Calculated properties

r²SCAN+SOC run on Ag2 Ge1 In2 Se6 (No. 9) (remark: The undoped crystal's own electrons and holes change the coefficient by 10 μV/K or more up to 10¹⁹ per cm³ at 900 K, and the second set's often at heavier doping and lower temperature too. Those values, of which some even have their sign reversed, hang on the gap, and on giving electrons and holes the same relaxation time. r2SCAN usually makes a gap too narrow. HSE06 gives these bands a gap of 1.34 eV) finished: thermoelectric power of the undoped crystal at 600 K with density-of-states scattering = -667 uV/K, thermoelectric power of the undoped crystal at 900 K with density-of-states scattering = -435 uV/K
r²SCAN+U run on Fe3 Ge2 O8 (No. 14) finished: average second-order on-site IFC of Fe atoms = 215 N/m, average second-order on-site IFC of Ge atoms = 550 N/m, average second-order on-site IFC of O atoms = 245 N/m
SCAN+rVV10 run on Pb5 Se7 Sn2 (No. 2), Sb substituting for Sn, 1 out of 4 finished: calculated highest occupied to lowest unoccupied eigenvalue gap = 0.000 eV
HISS+SOC run on ZnGeO3 (zinc metagermanate) (No. 15) finished: calculated energy band gap = 4.91 eV
r²SCAN run on Hf2 Rh3 Ti1 (No. 71) finished: stiffness coefficient c44 = 91.9 GPa, stiffness coefficient c55 = 39.7 GPa, stiffness coefficient c66 = 89.1 GPa
r²SCAN-L run on SnTiSSe3 (Pm) (remark: doubtful: it includes the strain energy of another functional's geometry) finished: heat of formation = -0.81 eV/atom
r²SCAN run on AgBS2 (P21) finished: stiffness coefficient c11 = 40.8 GPa, stiffness coefficient c12 = 26.9 GPa, stiffness coefficient c13 = 29.7 GPa, stiffness coefficient c22 = 33.7 GPa, stiffness coefficient c23 = 28.5 GPa, stiffness coefficient c33 = 111 GPa
r²SCAN+D3(BJ) run on C5H9NO3S (No. 1), at a pressure of 4.5 GPa finished: volumetric change = -15.23 %
r²SCAN run on La3 Ni6 Zn5 (No. 71) (remark: metallic, and in good metals electrons carry most of the heat) finished: Pugh's ratio B/G = 3.62, speed of sound (longitudinal) = 4.03 km s⁻¹, sound velocity vT (shear mode) = 1.81 km s⁻¹, mean sound speed = 2.05 km s⁻¹, TD = 238 K, minimum lattice thermal conductivity = 0.65 W/mK
r²SCAN run on Rh4Pd2Sn2B (I4/mmm) finished: occupation n_4d per Rh atom = 8.4, mean energy of the filled rhodium 4d states measured from the Fermi level = -2.42 eV, occupation n_4d per Pd atom = 9.2, mean energy of the filled palladium 4d states measured from the Fermi level = -3.40 eV, occupation n_5s per Sn atom = 1.4, mean energy of the filled tin 5s states measured from the Fermi level = -7.92 eV
r²SCAN run on Ga1 La2 Pd3 (No. 69) finished: density of states at the Fermi level = 0.62 per eV per atom
r²SCAN run on S5 Sn1 Tb2 (No. 55) finished: stiffness coefficient c44 = 57.9 GPa, stiffness coefficient c55 = 43.9 GPa, stiffness coefficient c66 = 44.5 GPa
r²SCAN+U+rVV10 shifted to the HSE06 gap run on CrIrCl6 (C2) finished: E_onset (direct absorption, α = 1/μm) = 2.95 eV, calculated energy difference ΔE (absorption onset minus band gap) = 0.09 eV, E_onset (direct absorption, α = 10/μm) = 3.13 eV, direct absorption coefficient at 589 nm = 0.00 per μm, ideal solar cell efficiency for a 0.5 μm thick absorber with direct absorption only = 4.9 %
r²SCAN+U run on rhombohedral lithium iron(III) phosphate finished: Pugh's ratio B/G = 1.91, speed of sound (longitudinal) = 7.46 km s⁻¹, sound velocity vT (shear mode) = 4.14 km s⁻¹, mean sound speed = 4.61 km s⁻¹, TD = 612 K, minimum lattice thermal conductivity = 1.7 W/mK
r²SCAN+rVV10 run on K3 Pu3 S8 Te1 (No. 166) finished: separation of the two highest valence bands in the VBM spin channel = 0.00 eV, energy spacing ΔE between the α- and β-spin valence-band tops = 1.28 eV
HSE06 run on Ca1 O5 Ti2 (No. 5) (remark: doubtful: the cell isn't fully relaxed) finished: calculated energy band gap = 3.77 eV
LDA run on Ge3 Ti5 (No. 193) finished: heat of formation = -0.78 eV/atom; vs lab value: formation enthalpy -558.4 kJ/mol (powder, 298 K, Knudsen effusion mass spectrometry)
r²SCAN run on Ta3S2 (Aem2) finished: area-weighted mean surface energy from the Wulff construction = 0.47 J/m², percentage area of the main crystallographic form in the equilibrium habit = 71 %, flatness of the minimum-surface-energy crystal shape = 3.88, degree of elongation of the equilibrium particle shape = 1.89, equilibrium morphology sphericity = 0.58, formation energy of a 5 nm nanoparticle = -0.768 eV/atom
r²SCAN+U run on Al1 Ni2 O4 (No. 74) finished: NN Al–O separation = 1.89 Å, NN Ni–O separation = 1.91 Å
r²SCAN run on Pd4 Pt4 Rh1 (No. 139) finished: principal EFG component Vzz at the Rh site = -0.93 ×10²¹ V/m², rhodium electric field gradient (EFG) asymmetry parameter = 0.00, principal EFG component Vzz at the Pd site = -0.22 ×10²¹ V/m², absolute value of the nuclear quadrupole coupling constant of palladium = 3.53 MHz, highest nuclear quadrupole resonance frequency of palladium = 1.02 MHz
HSE06+BSE run on Mg3ZnO4 (P3m1) finished: Eb (lowest direct exciton) = 0.661 eV, lowest dipole-allowed exciton energy = 3.189 eV, refractive index at 589 nm including excitonic effects = 1.867
PBEsol run on Co1 Ir3 Ru2 (No. 38) finished: heat of formation = 0.01 eV/atom
LDA run on Pb2CdSnTe4 (R3m), -1.5% uniaxial strain along [0001], other dimensions held finished: calculated energy band gap = 0.18 eV
HSE06 run on CClF3 (chlorotrifluoromethane) (No. 160) finished: calculated energy band gap = 8.64 eV
r²SCAN with HSE06 band edges run on N2 O3 Ti3 (No. 63), interstitial N (remark: further charges may be stable) finished: ε(−1/+3) − Ev = 1.50 eV, Ec − ε(−1/+3) = 1.23 eV
r²SCAN+rVV10 run on WOF4 (tungsten oxytetrafluoride) (No. 79) finished: mean Bader effective charge QB of W = 3.36 e, mean Bader effective charge QB of O = -0.96 e, mean Bader effective charge QB of F = -0.60 e
r²SCAN run on Cu1 Pd4 (No. 87) finished: volume = 14.4 Å^3/atom
r²SCAN run on kukharenkoite-(La) (Ba2La(CO3)3F) finished: rms displacement of Ba along the a axis at 298 K = 0.086 Å, rms vibrational amplitude of Ba in the b direction at 298 K = 0.093 Å, rms thermal displacement of Ba atoms parallel to c at 298 K = 0.091 Å, rms displacement of La along the a axis at 298 K = 0.077 Å, rms vibrational amplitude of La in the b direction at 298 K = 0.074 Å, rms thermal displacement of La atoms parallel to c at 298 K = 0.080 Å
r²SCAN run on Al14 W1 (No. 136) finished: occupation n_5d per W atom = 5.5, mean energy of the filled tungsten 5d states measured from the Fermi level = -2.61 eV, occupation n_3p per Al atom = 2.1, mean energy of the filled aluminum 3p states measured from the Fermi level = -4.48 eV
r²SCAN+rVV10 shifted to the HSE06 gap run on C14H15NO3 (P21) finished: RI at 589 nm (along b) = 1.67, refractive index n at 25° from [100] (λ = 589 nm) = 1.70, refractive index at 589 nm at 18° to the c axis = 1.78
r²SCAN run on Ag1 Ga12 Y4 (No. 229) finished: wavelength at the reflectance minimum = 580 nm, R_min at the reflectivity dip = 64 %
r²SCAN+SOC run on Al1 Si1 Te3 (No. 162), n-type conduction finished: S (300 K, doping 1e+18 cm⁻³) = -506 uV/K, S (300 K, doping 1e+19 cm⁻³) = -310 uV/K, S (300 K, doping 1e+20 cm⁻³) = -137 uV/K, S (300 K, doping 1e+21 cm⁻³) = -47 uV/K